| Compound | Symmetry | Case | Theory | Remark | Linear specific heat coefficient γ [mJ/(mol K²)] | lab value |
|---|---|---|---|---|---|---|
| Hf3FeCo2 | P-3m1, #164 | +2.25% shear strain between [11-20] and [1-100] | PBEsol+DMFT | - | 23.598 | - |
| VRuPtAu | Pmmm, #47 | - | PBEsol+DMFT | - | 20.540 | - |
| Sc2RuCo3 | R-3m, #166 | - | PBEsol+DMFT | - | 30.120 | - |
| Ti4MoC4 | I4/m, #87 | - | PBEsol+DMFT | - | 10.224 | - |
| Ni4In2SnSb | Pm, #6 | - | PBEsol+DMFT | - | 9.520 | - |
| Mo2Mn3Al | Cmmm, #65 | - | PBEsol+DMFT | - | 11.736 | - |
| SrNi2In2 | C2/m, #12 | - | PBEsol+DMFT | - | 9.630 | - |
| SrRu2GeAs | I4mm, #107 | - | PBEsol+DMFT | - | 6.340 | - |
| Ta4Rh | I4/m, #87 | - | PBEsol+DMFT | - | 8.585 | - |
| FeS | P-6m2, #187 | at 6 GPa | PBEsol+DMFT | not the ground state | 29.38 | FeS (P4/nmm): Sommerfeld coefficient 5.1 mJ/(mol K²) (at a low temperature, from the heat capacity, on a single crystal) |
| CoCu8 | I4/mmm, #139 | - | PBEsol+DMFT | - | 35.820 | - |
| HfB2 | - | (10-11) slab, about 15 Å thick, with V for the outermost Hf | PBEsol+DMFT | - | 1.413 | - |